First-principles data

CuZnI3Br in P1, no. 1 was studied in r2SCAN+D3(BJ), where its average volume per atom equals 33.3 Å³/atom.

Within r2SCAN+U, SrZnNiO3 in P21/m is found to have an average volume per atom of 12.3 Å³/atom.

Within r2SCAN, La2Au4Zn5 in Fmmm, no. 69 is found to have an average volume per atom of 20.1 Å³/atom.

Within r2SCAN+rVV10, C7H13CoN12 in P-1 is found to have an average volume per atom of 9.2 Å³/atom.

Within TM, ScAlN2 in I41/amd, no. 141 (at 4 GPa) is found to have an average volume per atom of 9.8 Å³/atom.

Ba3Zn3Bi4 in R-3m, no. 166 was studied in r2SCAN, where its average volume per atom equals 32.9 Å³/atom.

Measurements on (H3O)NO3 (Pna21) find a volume of 9.20 Å³/atom (diffraction). (H3O)NO3 in Pna21, no. 33 was studied in r2SCAN+rVV10, where its average volume per atom equals 8.7 Å³/atom.

Cu2ZnTiS2Se2 in Fmm2, no. 42 was studied in BEEF-vdW, where its average volume per atom equals 21.3 Å³/atom.

RbAgS3 in C2/c, no. 15 was studied in r2SCAN, where its average volume per atom equals 27.2 Å³/atom.

Co2GeSi in Pmma, no. 51 was studied in PBEsol, where its average volume per atom equals 11.7 Å³/atom.

Within r2SCAN, CoZn2Al6 in P-62m, no. 189 is found to have an average volume per atom of 14.7 Å³/atom.

MgLu2HfO6 in R-3, no. 148 was studied in r2SCAN, where its average volume per atom equals 12.4 Å³/atom.